Crystal, Space group, Case, measured, Theory, Result
hcp yttrium (Y), -, external pressure of 1 GPa, "Y (P63/mmc) at ambient pressure: linear thermal expansion coefficient = 10.1 10⁻⁶/K (polycrystal, 298 to 1273 K, dilatometry), Grüneisen parameter = 0.89, heat capacity = 26.4 J/(mol K) (298 K); Y (SOL-A, P63/mmc) at ambient pressure: standard entropy = 10.62 cal/(mol K) (298 K)", PET-OMAD-S (machine-learned potential), lowest Γ-point phonon frequency excluding acoustic modes (imaginary reported as negative) 94.24 1/cm; mean coefficient of linear thermal expansion at T = 300 K 6.695 10⁻⁶/K; macroscopic Grüneisen parameter at 300 K 0.579; C_p(300 K) 24.52 J/(mol K); third-law entropy at 298.15 K 44.56 J/(mol K)
LaOsSi3, I4mm, -, -, "PBEsol, quasi-harmonic to first order, at constant pressure", constant-pressure heat capacity at 300 K calculated with PBEsol 114.5 J/(mol K)
zinc-blende MgSe, F-43m, -, "MgSe (rock salt, Fm-3m): heat capacity = 47.98 J/(mol K) (298 K)", "PBEsol, quasi-harmonic to first order, at constant pressure", constant-pressure heat capacity at 300 K calculated with PBEsol 46.2 J/(mol K)
Li2O, Fm-3m, at 10 GPa, "Li2O (Fm-3m) at ambient pressure: linear thermal expansion coefficient = 33.6 10⁻⁶/K (300 to 1280 K, mean linear coefficient), heat capacity = 54.1 J/(mol K) (298 K); Li2O (cubic, Fm-3m) at ambient pressure: standard entropy = 37.6 J/(mol K) (298.15 K)", PET-OMAD-S (machine-learned potential), lowest Γ-point phonon frequency excluding acoustic modes (imaginary reported as negative) 528.5 1/cm; mean coefficient of linear thermal expansion at T = 300 K 12.68 10⁻⁶/K; macroscopic Grüneisen parameter at 300 K 1.217; C_p(300 K) 48.57 J/(mol K); third-law entropy at 298.15 K 30.42 J/(mol K)
Sr3HfBi5, P63/mcm, -, -, "a learned potential, quasi-harmonic to first order, at constant pressure, on a structure that the potential relaxed and DFT didn't", constant-pressure heat capacity at 300 K from a machine-learning potential 228.6 J/(mol K)
Tb2ZnGa3, P3m1, -, -, "a learned potential, quasi-harmonic to first order, at constant pressure, on a structure that the potential relaxed and DFT didn't", constant-pressure heat capacity at 300 K from a machine-learning potential 147.0 J/(mol K)
chalcopyrite ZnGeP2, I-42d, element: Ge, standard entropy = 121.4 J/(mol K), "r2SCAN+rVV10, harmonic", "upper bound over lower bound of the lowest forbidden phonon frequency range (DFT-r2SCAN, 1 if there is none) 1.26; r2SCAN ZPE 46.1 meV per atom; r²SCAN-calculated S_vib at 298 K 104.0 J/(mol K); average vibrational frequency of Ge (r2SCAN) 200 1/cm; r²SCAN average force constant of germanium 221 N/m; one-dimensional root-mean-square displacement of germanium at 0 K from r2SCAN 0.0395 Å"
Y5Ge3, P63/mcm, -, -, "PBEsol, harmonic, at constant volume", "constant-volume heat capacity at 298 K (PBEsol, harmonic approximation) 192.0 J/(mol K)"
V₃W, Fm3̄m, -, -, PBEsol, mean coefficient of linear thermal expansion at T = 300 K 6.788 10⁻⁶/K; macroscopic Grüneisen parameter at 300 K 1.605; C_p(300 K) 96.20 J/(mol K); third-law entropy at 298.15 K 115.44 J/(mol K)
RuPd₃Al₄, Im3̄m, -, -, "PBEsol, quasi-harmonic to first order, at constant pressure, with the electrons' part, if any", constant-pressure heat capacity at 300 K calculated with PBEsol 189.6 J/(mol K)
gallium antimonide (GaSb), -, -, "linear thermal expansion coefficient = 6.9 10⁻⁶/K (zincblende, 300 K), Grüneisen parameter = 0.75 (high-temperature value, thermal expansion), heat capacity = 48.5 J/(mol K) (298.15 K), standard entropy = 76.1 J/(mol K) (298 K)", PBEsol, mean coefficient of linear thermal expansion at T = 300 K 6.457 10⁻⁶/K; macroscopic Grüneisen parameter at 300 K 0.728; C_p(300 K) 47.80 J/(mol K); third-law entropy at 298.15 K 77.32 J/(mol K)
HfBeGe, P6₃/mmc, element: Ge, -, "a learned potential, harmonic, at constant volume, on a structure that the potential relaxed and DFT didn't", harmonic phonon heat capacity at 298 K calculated with a machine-learned potential 61.8 J/(mol K)
Pb₂MgS₂Se, P3̄m1, -, -, PET-OMAD-S (machine-learned potential), third-law entropy at 298.15 K 247.92 J/(mol K)
body-centered cubic lithium (Li), -, -, "linear thermal expansion coefficient = 46 10⁻⁶/K (298 K, CRC Handbook value), Grüneisen parameter = 0.95 (295 K, from measured thermal expansion and compressibility), heat capacity = 24.8 J/(mol K) (298.15 K, evaluated compilation), standard entropy = 29.1 J/(mol K) (298.15 K, evaluated compilation)", PET-OMAD-S (machine-learned potential), mean coefficient of linear thermal expansion at T = 300 K 38.84 10⁻⁶/K; macroscopic Grüneisen parameter at 300 K 0.828; C_p(300 K) 23.39 J/(mol K); third-law entropy at 298.15 K 28.07 J/(mol K)
LiZnSiPN₄, I4̄, element: N, -, "a learned potential, harmonic, at constant volume, on a structure that the potential relaxed and DFT didn't", harmonic phonon heat capacity at 298 K calculated with a machine-learned potential 116.8 J/(mol K)
aluminum hydride (AlH3), R3̄c, external pressure of 4.5 GPa, "AlH3 (R-3c) at ambient pressure: heat capacity = 40.2 J/(mol K) (single crystal, 298 K)", PBEsol, lowest Γ-point phonon frequency excluding acoustic modes (imaginary reported as negative) 284.5 1/cm; mean coefficient of linear thermal expansion at T = 300 K 5.558 10⁻⁶/K; in-plane (⊥ c) coefficient of linear thermal expansion at 300 K 6.208 10⁻⁶/K; linear expansion coefficient α_∥c at 300 K 4.256 10⁻⁶/K; macroscopic Grüneisen parameter at 300 K 0.449; C_p(300 K) 38.040 J/(mol K)
rock-salt KBr, Fm-3m, -, "linear thermal expansion coefficient = 43 10⁻⁶/K (293 to 333 K), Grüneisen parameter = 1.45, heat capacity = 51.8 J/(mol K) (273 K), standard entropy = 96.41 J/(mol K) (B1, 298 K)", PBEsol, mean coefficient of linear thermal expansion at T = 300 K 39.82 10⁻⁶/K; macroscopic Grüneisen parameter at 300 K 1.603; C_p(300 K) 51.86 J/(mol K); third-law entropy at 298.15 K 96.30 J/(mol K)
4H diamond (C), P63/mmc, -, "C (graphite, P63/mmc): standard entropy = 5.7 J/(mol K) (298.15 K, evaluated table of thermochemical data)", PET-OMAD-S (machine-learned potential), third-law entropy at 298.15 K 2.554 J/(mol K)
Hf₂Cd, I4/mmm, -, -, PET-OMAD-S (machine-learned potential), third-law entropy at 298.15 K 131.55 J/(mol K)
PrAcI₆, P6̄, -, -, "PET-OMat, harmonic (on a structure that the potential relaxed and DFT didn't)", upper edge divided by lower edge of the lowest-frequency gap in the phonon spectrum computed with a machine-learning force field (1 without a gap) 1; MLIP zero-point energy E_ZPE 13.9 meV per atom; MLIP vibrational entropy S_vib at 298 K 420.0 J/(mol K); harmonic phonon heat capacity at 298 K calculated with a machine-learned potential 196.8 J/(mol K)
MoW₂, I4/mmm, -, -, PET-OMAD-S (machine-learned potential), lowest Γ-point phonon frequency excluding acoustic modes (imaginary reported as negative) 143.8 1/cm; mean coefficient of linear thermal expansion at T = 300 K 5.263 10⁻⁶/K; in-plane (⊥ c) coefficient of linear thermal expansion at 300 K 5.214 10⁻⁶/K; linear expansion coefficient α_∥c at 300 K 5.361 10⁻⁶/K; macroscopic Grüneisen parameter at 300 K 1.788; C_p(300 K) 71.31 J/(mol K)
orthorhombic TiNiSi, Pnma, -, -, "a learned potential, harmonic, at constant volume, on a structure that the potential relaxed and DFT didn't", harmonic phonon heat capacity at 298 K calculated with a machine-learned potential 64.2 J/(mol K)
fluorite-type strontium chloride (SrCl2), -, -, "linear thermal expansion coefficient = 24.2 10⁻⁶/K (300 K, smoothed values, cast specimen, fused quartz push-rod dilatometry), heat capacity = 79.53 J/(mol K) (286 to 371 K), standard entropy = 120 J/(mol K) (298 K)", PET-OMAD-S (machine-learned potential), mean coefficient of linear thermal expansion at T = 300 K 23.50 10⁻⁶/K; macroscopic Grüneisen parameter at 300 K 1.794; C_p(300 K) 74.85 J/(mol K); third-law entropy at 298.15 K 115.08 J/(mol K)
Y₂ScB₄N, P6₃/mmc, -, -, "r2SCAN, quasi-harmonic to first order, at constant pressure, with the electrons' part, if any", heat capacity at constant pressure at 300 K (r2SCAN) 148.8 J/(mol K)